Calculated properties

When monoclinic Ba2CoN2 (barium cobalt nitride) (C2/m) is calculated with DFT-HSE06, the computed band gap is 1.17 eV.
When Zr4AuGeC2 (P-6m2) is calculated with DFT-r2SCAN, the computed band gap is 0.00 eV.
When cubic V6NiSb (vanadium nickel antimonide) (Pm-3) is calculated with DFT-r2SCAN, the computed band gap is 0.00 eV.
We ran r2SCANh on tetragonal Zn3BeS4 (zinc beryllium sulfide) (I-42m) and found that its computed band gap is 4.04 eV.
We ran DFT-r2SCAN on orthorhombic Hf2Ni3Si4 (hafnium nickel silicide) (Cmce) and found that its computed band gap is 0.00 eV.
We ran DFT-r2SCAN on orthorhombic V3N (vanadium nitride) (C222_1) and found that its computed band gap is 0.00 eV. In the lab, V3N (phase not stated) shows a band gap of 0 eV (metallic, no gap).
We ran r2SCANh on tetragonal Tl2TeBr6 (P4/mnc) and found that its computed band gap is 2.79 eV. Measurements on Tl2TeBr6 (P4/mnc) find an optical gap of 2.06 eV (optical).
When monoclinic RbV3O8 (rubidium vanadium oxide) (P2_1/m) is calculated with DFT-HSE06, the computed band gap is 3.48 eV.
When rhombohedral Rb4HgP2 (rubidium mercury phosphide) (R-3m) is calculated with HISS, the computed band gap is 1.57 eV.
When Ti3Co2Cu (P4/mmm) (-1.5% biaxial strain in the (001) plane) is calculated with PBEsol+DMFT, the computed band gap is 0.00 eV.
When tetragonal Co-Ni-Rh compound CoNi2Rh9 (P4/mmm) is calculated with DFT-r2SCAN, the computed band gap is 0.00 eV.
We ran DFT-HSE06 on monoclinic Cu2Br3 (copper bromide) (Cc) and found that its computed band gap is 0.00 eV.
We ran HSE12+SOC on tetragonal W-Pt-Al compound WPt4Al3 (P4/mmm) and found that its computed band gap is 0.00 eV.
We ran DFT-r2SCAN on Pd6BeSb2 (P-62m) and found that its computed band gap is 0.00 eV.
We ran DFT-r2SCAN on orthorhombic IrSn2Ge (iridium tin germanide) (Cmce) and found that its computed band gap is 0.00 eV.
We ran DFT-HSE06 on rhombohedral Cs2K2BeSb2 (cesium potassium beryllium antimonide) (R-3m) and found that its computed band gap is 1.44 eV.